DFT results

Q: What does AK13 give for β-SnSe (Cmcm) (-3% biaxial strain in the (001) plane)?
A: The calculated smallest direct gap is 0.989 eV.
Experiment gives unstrained SnSe (orthorhombic layered, Pnma) a smallest direct gap of 1.06 eV (single crystal, 300 K, spectroscopic ellipsometry).

Task: estimate the r2SCAN+rVV10 result for indium hafnium fluoride (In₂HfF₆) (C2/m).
Answer: nearest neighbours (Hf–F) 1.99 Å and nearest neighbours (In–F) 2.50 Å

Q: What does vdW-DF-cx give for Ta₂Rb₃AsS₁₁ (Cc)?
A: The calculated least direct gap is 1.85 eV.
As measured, it has an optical gap of 2.21 eV (powder, electronic absorption spectroscopy).

Task: estimate the Boltzmann equation in r2SCAN+U result for CuCa₂TeO₆ (P1̄) (temperature: 300) (remark: without scattering by spins).
Answer: mean lattice thermal conductivity in r2SCAN+U at 300 K 3.54 W/(m K), lattice thermal conductivity in its worst direction at 300 K by the Boltzmann equation in r2SCAN+U 2.37 W/(m K) and ratio of the best direction's lattice thermal conductivity to the worst's at 300 K by the Boltzmann equation in r2SCAN+U 1.81

Task: estimate the r2SCAN result for Pb₂SiS₄ (P2₁/c).
Answer: magnetic moment 0.00 μB/atom

Q: What does r2SCAN+U give for ScWO4 (Cmmm) (at 300 K)?
A: The cubic forces at classical thermal displacements percent of harmonic is 15, the four phonon percent of heat carrying phonons scattering is 5 and the tunnelling percent of conductivity is 2.

Q: What does r2SCAN give for intermetallic Sr₈ZnAl₂ (C2/m)?
A: The bulk modulus is 18 GPa.

Q: What does r2SCAN give for copper mercury plutonium oxide (CuHgPu₂O₈) (Pm)?
A: The distance to the next valence band of its spin is 0.15 eV.

Task: estimate the r2SCAN+rVV10 result for indium aluminum phosphide (In₇AlP₈) (F4̄3m).
Answer: mean Bader charge (In) 0.96 e, mean Bader charge (Al) 2.15 e and mean Bader charge (P) -1.11 e

Task: estimate the vdW-DF2 result for intermetallic RhPt₂Al₄ (R3̄m).
Answer: calculated band gap 0.00 eV

Task: estimate the PET-OMAD-S+D3(BJ) (machine-learned potential) result for Sn4PtS5Se5 (Cm).
Answer: shear modulus (Hill average) 22.93 GPa, Young's modulus (Hill average) 59.11 GPa and Poisson's ratio (Hill average) 0.289

Q: What does r2SCAN give for intermetallic Hf₂Pt₂InBi (I4̄2d)?
A: The highest phonon frequency is 182 cm-1, the mean phonon frequency is 124 cm-1, the Debye temperature of the mean phonon frequency is 238 K, the widest phonon gap is 0 cm-1, the zero point energy is 23.1 meV/atom and the isochoric specific heat at 298 K is 0.135 J/(g K).

Task: estimate the vdW-DF2 result for titanium sulfide (TiS) (P6₃/mmc).
Answer: lowest optical phonon at the zone centre (negative if imaginary) 206.2 cm⁻¹

Task: estimate the r2SCAN result for NaSO₂ (P2/c) (remark: elastically unstable).
Answer: elastic constant (C44) 1.2 GPa, elastic constant (C55) 26.6 GPa, elastic constant (C66) -8.7 GPa, elastic constant (C15) -8.1 GPa, elastic constant (C25) -3.9 GPa and elastic constant (C35) -17.1 GPa

Task: estimate the PBEsol+U result for GaZn₂PN₄ (I4̄) (+3% isotropic strain within the (001) plane).
Answer: volume 10.4 Å³/atom

Task: estimate the r2SCAN+rVV10 result for 2H-MoS₂.
Answer: calculated band gap 1.04 eV

Q: What does r2SCAN give for thallium chromium hafnium selenide (Tl₃Cr₂HfSe₆) (C2/m)?
A: The quadrupole coupling size (Hf) is 206 MHz and the highest NQR line (Hf) is 44.0 MHz.

Q: What does HSE06 give for NaBrF6 (C2/m)?
A: The calculated least direct gap is 4.98 eV and the calculated band gap with spin-orbit coupling is 4.88 eV.

Task: estimate the r2SCAN result for the (101̄0) facet of cerium aluminum vanadium sulfide (Ce₃AlVS₇) (P6₃) (S-terminated, with S and Ce beneath).
Answer: surface energy 0.77 J/m2

Task: estimate the r2SCAN+rVV10 result for calcium tin oxide (CaSn₂O₃) (Pnma).
Answer: percent change of axes for 1 percent of volume (a) 0.11, percent change of axes for 1 percent of volume (b) 0.54 and percent change of axes for 1 percent of volume (c) 0.34

Q: What does r2SCAN+U give for EuCoTeO6 (P-31c)?
A: The electron density of states mass is 29 m_e, the effective density of conduction states at 300 K is 4e+21 per cm³, the distance to the next conduction band of its spin is 2.62 eV, the hole mass is 11 m_e, the hole density of states mass is 12 m_e and the effective density of valence states at 300 K is 1.1e+21 per cm³.

Q: What does HSE06 give for intermetallic FeCo₄Ni₈ (C2/m) (under an applied pressure of 4 GPa)?
A: The calculated band gap is 0.00 eV.

Q: What does r2SCAN+U give for DyCrB₂O₆ (R3̄)?
A: The density is 5.42 g/cm³ and the energy above competing phases is 19 meV/atom.

Q: What does PBEsol give for Cd3MgSe3Te (P3m1)?
A: The elastic constant C13 is 34.00 GPa, the elastic constant C33 is 76.49 GPa, the elastic constant C44 is 11.67 GPa, the Poisson's ratio (Hill average) is 0.366, the longitudinal speed of sound in a polycrystal is 3.572 km/s and the transverse speed of sound in a polycrystal is 1.641 km/s.